Simulation summary

| crystal | space group | theory | result | lab value |
|---|---|---|---|---|
| ZnCrO4 | P21/c | r²SCAN | pressure derivative of the band gap -34.2 meV/GPa; theoretical band-gap deformation potential dE_g/d ln V 1.26 eV; theoretical V(∂E_g^dir/∂V) 1.47 eV; hydrostatic bulk modulus 36.8 GPa | - |
| Ba2Zr7O16 | R-3 | r²SCAN | pressure derivative of the band gap 17.3 meV/GPa; theoretical band-gap deformation potential dE_g/d ln V -3.23 eV; theoretical V(∂E_g^dir/∂V) -2.65 eV; hydrostatic bulk modulus 186 GPa | - |
| Sr2MoO5 | P1 | r²SCAN | pressure derivative of the band gap -42.0 meV/GPa; theoretical band-gap deformation potential dE_g/d ln V 2.38 eV; theoretical V(∂E_g^dir/∂V) 1.81 eV; hydrostatic bulk modulus 56.7 GPa | - |
| C26H32N2O8 | P-1 | r2SCAN+rVV10 | pressure derivative of the band gap -87.2 meV/GPa; theoretical band-gap deformation potential dE_g/d ln V 1.08 eV; theoretical V(∂E_g^dir/∂V) 0.99 eV; hydrostatic bulk modulus 12.4 GPa | - |
| YCuOSe | P4/nmm | r²SCAN | pressure derivative of the band gap 55.9 meV/GPa; theoretical band-gap deformation potential dE_g/d ln V -4.96 eV; theoretical V(∂E_g^dir/∂V) -4.96 eV; hydrostatic bulk modulus 88.8 GPa | - |
| BaLaMnNbO6 | P1 | r2SCAN+U | pressure derivative of the band gap -43.3 meV/GPa; theoretical band-gap deformation potential dE_g/d ln V 5.91 eV; theoretical V(∂E_g^dir/∂V) 6.03 eV; logarithmic volume derivative of the magnetic moment 0.09; hydrostatic bulk modulus 137 GPa | - |
| C14H18Cl2N2Pd | P-1 | r2SCAN+rVV10 | pressure derivative of the band gap 36.6 meV/GPa; theoretical band-gap deformation potential dE_g/d ln V -0.39 eV; theoretical V(∂E_g^dir/∂V) -0.53 eV; hydrostatic bulk modulus 10.8 GPa | - |
| stannite Cu2ZnSiS4 | I-42m | r²SCAN | pressure derivative of the band gap 58.0 meV/GPa; theoretical band-gap deformation potential dE_g/d ln V -5.12 eV; theoretical V(∂E_g^dir/∂V) -5.12 eV; hydrostatic bulk modulus 88.4 GPa | - |
| orthorhombic Sb2Se3 | - | r2SCAN+rVV10 | pressure derivative of the band gap -198 meV/GPa; theoretical band-gap deformation potential dE_g/d ln V 2.95 eV; theoretical V(∂E_g^dir/∂V) 2.08 eV; hydrostatic bulk modulus 14.9 GPa | pressure slope of the gap = -140 meV/GPa, bulk modulus = 32.7 GPa (powder, pressure-volume equation of state) |
| BaCa2MoO6 | R-3 | r²SCAN | pressure derivative of the band gap 13.5 meV/GPa; theoretical band-gap deformation potential dE_g/d ln V -1.08 eV; theoretical V(∂E_g^dir/∂V) -1.22 eV; hydrostatic bulk modulus 79.8 GPa | - |
| MnSc2Se4 | C2/m | r²SCAN | pressure derivative of the band gap -64.5 meV/GPa; theoretical band-gap deformation potential dE_g/d ln V 3.59 eV; theoretical V(∂E_g^dir/∂V) 3.59 eV; logarithmic volume derivative of the magnetic moment 0.12; hydrostatic bulk modulus 55.6 GPa | - |
| K5ReO6 | C2/m | r²SCAN | pressure derivative of the band gap 18.4 meV/GPa; theoretical band-gap deformation potential dE_g/d ln V -0.81 eV; theoretical V(∂E_g^dir/∂V) -0.84 eV; hydrostatic bulk modulus 43.9 GPa | - |
| Ca2Ga2Se2S3 | P-3m1 | r2SCAN+rVV10 | pressure derivative of the band gap 63.2 meV/GPa; theoretical band-gap deformation potential dE_g/d ln V -2.39 eV; theoretical V(∂E_g^dir/∂V) -2.39 eV; hydrostatic bulk modulus 37.8 GPa | - |
| Ba2MnZrO6 | Fm-3m | r2SCAN+U | pressure derivative of the band gap 46.7 meV/GPa; theoretical band-gap deformation potential dE_g/d ln V -7.94 eV; theoretical V(∂E_g^dir/∂V) -7.94 eV; logarithmic volume derivative of the magnetic moment 0.60; hydrostatic bulk modulus 170 GPa | - |
| BaGa4O7 | P63/m | r²SCAN | pressure derivative of the band gap 49.4 meV/GPa; theoretical band-gap deformation potential dE_g/d ln V -7.41 eV; theoretical V(∂E_g^dir/∂V) -7.69 eV; hydrostatic bulk modulus 150 GPa | - |
| Sc2SeS2 | Immm | r²SCAN | pressure derivative of the band gap -56.7 meV/GPa; theoretical band-gap deformation potential dE_g/d ln V 3.29 eV; theoretical V(∂E_g^dir/∂V) 1.60 eV; hydrostatic bulk modulus 58.0 GPa | - |
| BaSrHfSnO6 | F-43m | r²SCAN | pressure derivative of the band gap 73.9 meV/GPa; theoretical band-gap deformation potential dE_g/d ln V -12.5 eV; theoretical V(∂E_g^dir/∂V) -12.5 eV; hydrostatic bulk modulus 169 GPa | - |
| Li4PbMnO6 | C2 | r2SCAN+U | pressure derivative of the band gap 10.9 meV/GPa; theoretical band-gap deformation potential dE_g/d ln V -0.99 eV; theoretical V(∂E_g^dir/∂V) -1.05 eV; logarithmic volume derivative of the magnetic moment 0.19; hydrostatic bulk modulus 90.7 GPa | - |
| C28H28Br2Cd2N4O10 | P-1 | r2SCAN+rVV10 | pressure derivative of the band gap -310 meV/GPa; theoretical band-gap deformation potential dE_g/d ln V 3.01 eV; theoretical V(∂E_g^dir/∂V) 2.95 eV; hydrostatic bulk modulus 9.7 GPa | - |
| Cs4Mg3H10 | Cmce | r²SCAN | pressure derivative of the band gap 17.9 meV/GPa; theoretical band-gap deformation potential dE_g/d ln V -0.37 eV; theoretical V(∂E_g^dir/∂V) -0.58 eV; hydrostatic bulk modulus 20.6 GPa | - |
| Be2SnSiAs4 | I-4 | r²SCAN | pressure derivative of the band gap -15.1 meV/GPa; theoretical band-gap deformation potential dE_g/d ln V 1.13 eV; theoretical V(∂E_g^dir/∂V) 1.55 eV; hydrostatic bulk modulus 74.9 GPa | - |
| Ba2MnAlS5 | Cmc21 | r2SCAN+rVV10 | pressure derivative of the band gap -23.1 meV/GPa; theoretical band-gap deformation potential dE_g/d ln V 1.06 eV; theoretical V(∂E_g^dir/∂V) 1.06 eV; logarithmic volume derivative of the magnetic moment 0.13; hydrostatic bulk modulus 46.0 GPa | - |
| Rb5OIBr2 | Immm | r2SCAN+rVV10 | pressure derivative of the band gap 19.1 meV/GPa; theoretical band-gap deformation potential dE_g/d ln V -0.29 eV; theoretical V(∂E_g^dir/∂V) -0.29 eV; hydrostatic bulk modulus 15.1 GPa | - |
| Zn2O(SO4) | C2/m | r²SCAN | pressure derivative of the band gap 6.4 meV/GPa; theoretical band-gap deformation potential dE_g/d ln V -0.32 eV; theoretical V(∂E_g^dir/∂V) -1.42 eV; hydrostatic bulk modulus 49.2 GPa | - |